DFT results

Calculations on tetragonal Mn<sub>2</sub>ZrS<sub>4</sub> [P4<sub>1</sub>22, tetragonal] with r2SCAN yield a specific heat c<sub>v</sub> at 298 K of 0.486 J/g·K.

Calculations on cubic Rb<sub>2</sub>AgBiF<sub>6</sub> [Fm-3m, cubic] with rSCAN yield a computed E<sub>g</sub>^dir of 3.706 eV.

Calculations on tetragonal ZrGeSb [P4/nmm, tetragonal] with r2SCAN yield an elastic compliance sum S<sub>11</sub> + S<sub>12</sub> at 0 K of 4.59 1/TPa, a 0 K compliance matrix element S<sub>13</sub> of -1.20 1/TPa and a 0 K compliance matrix element S<sub>33</sub> of 5.35 1/TPa.

With r2SCAN, we obtain for orthorhombic CaPtSn<sub>2</sub>O<sub>6</sub> [Cmmm, orthorhombic] (temperature: 300) a relative weight of four-phonon processes in the scattering of heat-conducting phonons at 300 K (r2SCAN Boltzmann transport) of 5.0 % and a κ-weighted median phonon MFP (r2SCAN, BTE, 300 K) of 94.6 nm.

With r2SCAN, we obtain for hexagonal HfZrAsP [P-6m2, hexagonal] a modulus of rigidity of 84.3 GPa, a Young's modulus of 210 GPa, a Poisson ratio of 0.25, a ρ<sub>calc</sub> of 8.17 g/cm^3, a bulk modulus B of 139 GPa and a Ranganathan–Ostoja-Starzewski anisotropy index of 0.62.

With r2SCAN, we obtain for BaZn2Sb2 [Pnma] a heat of formation of -0.67 eV atom⁻¹.

With r2SCAN+rVV10 with HSE06 band edges, we obtain for Mg on Cu's site in Cu2CdGeTe2Se2 [Fmm2] (in the growth that favours it most) a defect formation energy at mid-gap of 0.79 eV.

With r2SCAN, we obtain for Pt8Zn2As [P4/mmm] a plasma frequency of 4.47 eV, a square root of the mean-square Fermi velocity of 3.89 ×10⁵ m/s, an electrical resistivity times electron MFP of 10.7 ×10⁻¹⁶ Ω m², a lowest free-carrier plasma energy of 4.20 eV, a largest principal plasma frequency of 4.60 eV and a ρλ along the most favorable axis of 10.2 ×10⁻¹⁶ Ω m².

With r2SCAN, we obtain for tetragonal Sr<sub>3</sub>Hg<sub>2</sub> [P4/mbm, tetragonal] a DOS at E<sub>F</sub> with SOC of 0.73 per eV per atom.

With r2SCAN+rVV10 with HSE06 band edges, we obtain for a Mo<sub>0.5</sub>W<sub>0.5</sub>Te<sub>2</sub>/HfS<sub>2</sub> van der Waals heterostructure (remark: unreliable, as it has next to no gap; this method failed a lab check: barrier for holes) a ΔE<sub>v</sub> (bottom layer relative to the top layer) of -1.85 eV.

With r2SCAN, we obtain for orthorhombic ScZr<sub>2</sub>Sn [Cmcm, orthorhombic] a Sc–Sn nearest-neighbor distance of 2.97 angstrom and a minimum Zr–Zr interatomic distance of 3.03 angstrom.

Calculations on triclinic C<sub>12</sub>H<sub>11</sub>BrN<sub>2</sub>O<sub>2</sub>S [P-1, triclinic] with r2SCAN+rVV10 yield an energy above hull (E<sub>hull</sub>) of 182 meV atom⁻¹, a crystal binding energy relative to isolated atoms of 4.98 eV atom⁻¹ and a ρ<sub>calc</sub> of 1.78 g/cm^3.

With r2SCAN with HSE06 band edges, we obtain for interstitial H in 2H-CuScO2 [P63/mmc] (in the growth that favours it most) a defect formation energy at mid-gap of 1.67 eV.

With r2SCAN+rVV10, we obtain for trigonal MgIn<sub>4</sub>S<sub>7</sub> [P-3m1, trigonal] a main component V<sub>zz</sub> of the EFG tensor at Mg of 0.174 ×10²¹ V/m², an asymmetry parameter of the electric field gradient at Mg of 0.00, a Mg quadrupolar coupling magnitude of 0.839 MHz and a maximum magnesium nuclear quadrupole resonance (NQR) frequency of 0.252 MHz.

With r2SCAN+rVV10, we obtain for cubic Mg<sub>4</sub>Se<sub>3</sub>S [P-43m, cubic] a computed E<sub>gap</sub> of 3.37 eV.

With r2SCAN+rVV10, we obtain for the sodium holmium chloride Na3HoCl6 [P2_1/c] an average volume per atom of 24.1 Å³ per atom. Experimentally, it has a volume of 25.39 Å³/atom (293 K, diffraction).

With r2SCAN, we obtain for hexagonal Y<sub>2</sub>NiAl<sub>3</sub> [P6<sub>3</sub>/mmc, hexagonal] a mean imaginary dielectric constant ε₂ due to interband transitions at wavelengths of 800 to 2500 nm of 30.

With r2SCAN, we obtain for rhombohedral YPd<sub>4</sub>GaAl<sub>2</sub> [R-3m, rhombohedral] (remark: metallic, and in good metals electrons carry most of the heat) a K/μ of 2.43, a speed of longitudinal sound waves of 4.89 km s⁻¹, a transverse elastic wave velocity v<sub>t</sub> of 2.52 km s⁻¹, an average sound velocity of 2.82 km s⁻¹, a Debye temperature T<sub>D</sub> of 328 K and an amorphous limit of the lattice thermal conductivity of 0.84 W m⁻¹ K⁻¹.

Calculations on the (11-1) surface plane of monoclinic TlBaPrSc<sub>2</sub>Se<sub>2</sub>S<sub>4</sub> [Cc, monoclinic] with r2SCAN yield a surface energy σ of 0.48 J m-2.

Calculations on an indium-on-strontium antisite defect in monoclinic double perovskite Sr<sub>2</sub>InNbO<sub>6</sub> (in the growth that favours it most) with r2SCAN with HSE06 band edges yield a formation energy (charge +1, Fermi level at VBM) of -2.09 eV, a formation energy (charge 0, Fermi level at VBM) of 1.75 eV and a formation energy (charge -1, Fermi level at VBM) of 5.01 eV.

With r2SCAN with HSE06 band edges, we obtain for nitrogen incorporated on the oxygen sublattice in rhombohedral bismuth scandate (BiScO<sub>3</sub>) [R3c, rhombohedral] (remark: further charges may be stable) a photoluminescence linewidth at 300 K for recombination of a conduction-band electron with the defect in charge state 0 of 0.57 eV.

With r2SCAN, we obtain for triclinic Zn<sub>2</sub>(SO<sub>3</sub>)(SO<sub>4</sub>) [P-1, triclinic] (at 300 K) a κ<sub>lat</sub> of 1.7 W m⁻¹ K⁻¹, a lattice thermal conductivity κ<sub>pure</sub> of isotopically pure material of 1.7 W m⁻¹ K⁻¹, a lattice thermal conductivity including grain-boundary scattering (100 nm grains) of 1.4 W m⁻¹ K⁻¹, a thermal diffusivity due to phonons of 0.73 mm²/s, a heat capacity at constant volume (C<sub>v</sub>) of 2.30 MJ/(m³ K) and a heat-capacity-weighted anharmonic linewidth (% of frequency) of 4.7.

Calculations on hexagonal copper(I) bromide (CuBr) [P6<sub>3</sub>/mmc, hexagonal] with r2SCAN yield an in-plane electron effective mass m*<sub>ab</sub> of 0.15 m₀ and a m<sub>e</sub>* along c of 0.54 m₀. In experiments on CuBr (F-43m), the electron mass is 0.28 m_e (from exciton shifts and reduced mass 0.23, exciton band shift ratio). In experiments on CuBr (zincblende, F-43m), the electron mass is 0.2 m_e.

With r2SCAN with HSE06 band edges, we obtain for Zr<sub>2</sub>Rh on SiGe(110) (remark: this method failed its lab check) an n-type Schottky barrier of 0.75 eV and a p-type Schottky barrier of 0.28 eV.

Calculations on rhombohedral Y<sub>8</sub>CrCo<sub>15</sub> [R-3m, rhombohedral] with r2SCAN yield a heat of formation of -0.06 eV atom⁻¹.

With r2SCAN, we obtain for orthorhombic RuAsP [Pmn2<sub>1</sub>, orthorhombic] (remark: signs depend on the cell's orientation) an electronic EO coefficient r<sub>33</sub>^el of 1.70 pm/V, an electronic EO coefficient r<sub>13</sub>^el of 0.50 pm/V, an electronic EO coefficient r<sub>23</sub>^el of 0.21 pm/V, an electronic EO coefficient r<sub>51</sub>^el of 0.43 pm/V and an electronic EO coefficient r<sub>42</sub>^el of 0.23 pm/V.

With r2SCAN, we obtain for weberite-type Y<sub>3</sub>TaO<sub>7</sub> [C222<sub>1</sub>, orthorhombic] a stiffness coefficient c<sub>44</sub> of 104 GPa, a stiffness coefficient c<sub>55</sub> of 98.2 GPa and a stiffness coefficient c<sub>66</sub> of 77.5 GPa.

Calculations on monoclinic Ti<sub>3</sub>AlN [C2/m, monoclinic] with r2SCAN yield a N quadrupolar coupling magnitude of 0.147 MHz and a maximum nitrogen nuclear quadrupole resonance (NQR) frequency of 0.145 MHz.

Calculations on the (100) surface plane of tetragonal Sr<sub>4</sub>Bi<sub>2</sub>O [I4mm, tetragonal] (9.9 Å film) with PBEsol yield a surface electron affinity (EA) of 2.55 eV.

With r2SCAN, we obtain for orthorhombic Ca<sub>2</sub>Pd<sub>2</sub>Cu [Fdd2, orthorhombic] a Pd–Cu nearest-neighbor distance of 2.53 angstrom and a Ca–Pd nearest-neighbor distance of 3.00 angstrom.

With r2SCAN with HSE06 band edges, we obtain for a substitutional gallium dopant in germanium (Ge) (in the growth that favours it most) a formation energy (charge 0, Fermi level at VBM) of 0.17 eV and a formation energy (charge -1, Fermi level at VBM) of 0.18 eV.

Calculations on a neutral vacant gallium site in trigonal CdGa<sub>2</sub>SiO<sub>6</sub> [P-3m1, trigonal] (40-atom cell) with r2SCAN yield a computed max. energy gap near E<sub>F</sub> of 1.084 eV and a computed gap between the highest occupied and lowest unoccupied levels of 0.000 eV.